Simulation summary

* RuO2 in P42/mnm, +2.25% uniaxial strain along [110], other dimensions held: SevenNet-0 (machine-learned potential) elastic strain energy 5.894 meV per atom, stress along the uniaxial loading direction (positive for tension) 7.747 GPa
* I5La in P2_12_12, no. 18: r2SCAN+rVV10 electron DOS mass 2.82 m0, lightest principal electron mass 0.50 m0, CB to CB+1 separation ΔE at the CBM k-point 1.14 eV, hole density-of-states effective mass 1.50 m0, smallest principal effective mass of holes 0.35 m0, hole effective mass in the heaviest direction 7.52 m0
* BN in P-6m2, no. 187, two-dimensional crystal, number of layers: 1: LDA cleavage energy E_cl 0.17 J/m2
* AgMo6S8 Chevrel phase (11-20) surface: r2SCAN surface formation energy 0.57 J/m2
* C2PS2U5 in R-3m, no. 166: r2SCAN density 11.13 g/cc, crystal binding energy relative to isolated atoms 6.24 eV per atom, density of states at the Fermi level 0.70 per eV per atom
* Na3OBr in Pm-3m, Te substituting for Br, 1 in 8: LDA (VWN) computed maximum gap around the Fermi energy 1.725 eV, computed highest occupied to lowest unoccupied eigenvalue gap 0.000 eV
* N16Se3Si8W4 in P-1, no. 2: r2SCAN+rVV10 density 5.81 g/cc, energy relative to competing phases 15 meV per atom, crystal binding energy relative to isolated atoms 6.11 eV per atom
* ordered Hf0.25Ti0.75N in Pm-3m, no. 221: PBEsol density 7.917 g/cc, mean nearest-neighbour distance 2.148 angstrom, cell parameter a 4.296 angstrom, avg. distance from Ti to its 6 NNs 2.148 angstrom, avg. distance from Hf to its 6 NNs 2.148 angstrom
* ordered Cd0.5Zn0.5S in P-4m2, no. 115: LDA static ε_r 9.3
* AlB2-type B2Hf: LDA mean atomic volume 9.6 Å³/atom; vs experiment: volume 9.90 Å³/atom (diffraction)
* SiTeZr in P4/nmm, no. 129: r2SCAN mean atomic volume 23.3 Å³/atom; vs experiment: volume 21.66 Å³/atom (295 K, diffraction)
* HfSnTh in I4/mmm, no. 139: PBE ΔE_f -0.38 eV per atom
* Zn4Se2TeS in Pm, 1 + 1 superlattice: Stillinger-Weber (force field) polycrystalline shear modulus in the Voigt-Reuss-Hill approximation 33.68 GPa, VRH-averaged elastic modulus E 88.44 GPa, highest zone-center phonon frequency of the computed cell 421.1 1/cm
* Hg2O4U in C2/m, no. 12: r2SCAN+rVV10 modulus of rigidity (G) 30 GPa, E 81 GPa
* GeLa2NiP in P6_3/mmc, no. 194: PBEsol density 6.37 g/cc, density of states at the Fermi level 0.75 per eV per atom
* CaGe2 in I4/mmm, no. 139: WC mean density of states in a window of roughly ±0.2 eV centred on E_F 0.493 states/eV per atom, mean Fermi speed 5.889 10⁵ m/s
* K2Li2SiSe4 in P2/c: r2SCAN density 3.15 g/cc, energy relative to competing phases -18 meV per atom, crystal binding energy relative to isolated atoms 3.44 eV per atom
* Cu2S4SnZn in I-4, no. 82: r2SCAN gravimetric O2 uptake in the first step 1.2 %
* K6Te4Ti in Pmn2_1, no. 31: r2SCAN density 2.93 g/cc, energy relative to competing phases 88 meV per atom, crystal binding energy relative to isolated atoms 2.79 eV per atom
* Rb4HfS4 in I-42m: r2SCAN with spin-orbit coupling proportion of conduction band edge spin polarization along one axis, r2SCAN meta-GGA 50 %, r2SCAN spin splitting at the conduction band minimum 0.000 meV, valence-band-edge spin splitting calculated with r²SCAN 0.000 meV, CBM Rashba splitting parameter calculated with r²SCAN 0.05 eV Å, Rashba spin-orbit coupling strength at the top of the valence band in r2SCAN 0.02 eV Å
* Mg3ZnO4 in Pm-3m, -3% biaxial strain in the (001) plane, other dimensions held: r2SCAN computed E_g (direct) 4.863 eV
* antifluorite Li2O, (111)-plane biaxial strain: -1.2%: PBEsol lowest optical-branch frequency at the BZ center (negative for an imaginary mode) 445.2 1/cm
* hexagonal PdTe: PBEsol electrical resistivity at 300 K 21.6 micro-ohm cm; vs experiment: resistivity 61.7 μΩ cm (NiAs-type hexagonal, single crystal, 300 K, four-probe resistivity)
* BPt2Tm in P6_222, no. 180: r2SCAN, Reuss's bound at 300 K r2SCAN-calculated K_Reuss at 300 K 173.1 GPa
* C2SiZr in P6_3mc, no. 186: PBE electron effective mass m* 0.47 m0
* Mn2O4Sr in Ama2, no. 40: r2SCAN+U+rVV10 density 5.32 g/cc, energy relative to competing phases 32 meV per atom
* crystal of WSe2 grown at anion share 0.65 and a temperature of 1100 °C, with niobium doping of 10^20.7 per cm³: r2SCAN log10 of the hole concentration in cm⁻³ 20.70, acceptor level above the valence band maximum 0.0823 eV, log₁₀ of the solubility C_sol in cm⁻³ 21.08, dopant chemical potential relative to saturation -0.265 eV
* Σ3(112) boundary of V containing two C solutes: PBE E_GB -0.172 J/m2, ΔE_seg -0.290 eV per solute, embrittlement potency -0.037 eV per solute, segregation energy ΔE_seg for the least favourably bound solute atom -0.256 eV
* NiP2W (0001) surface in P6_3/mmc, no. 194, spin-restricted: r2SCAN WF 4.54 eV
* Nb3Sb in Pm-3n, no. 223: PBEsol compression modulus 188 GPa
* CsHf2LaO6 in Cmmm, no. 65: r2SCAN density 8.43 g/cc, energy relative to competing phases 18 meV per atom, crystal binding energy relative to isolated atoms 6.92 eV per atom
* HO3V in Cc, no. 9: r2SCAN+rVV10 (remark: without LO-TO splitting) top zone-centre optical mode 3331 1/cm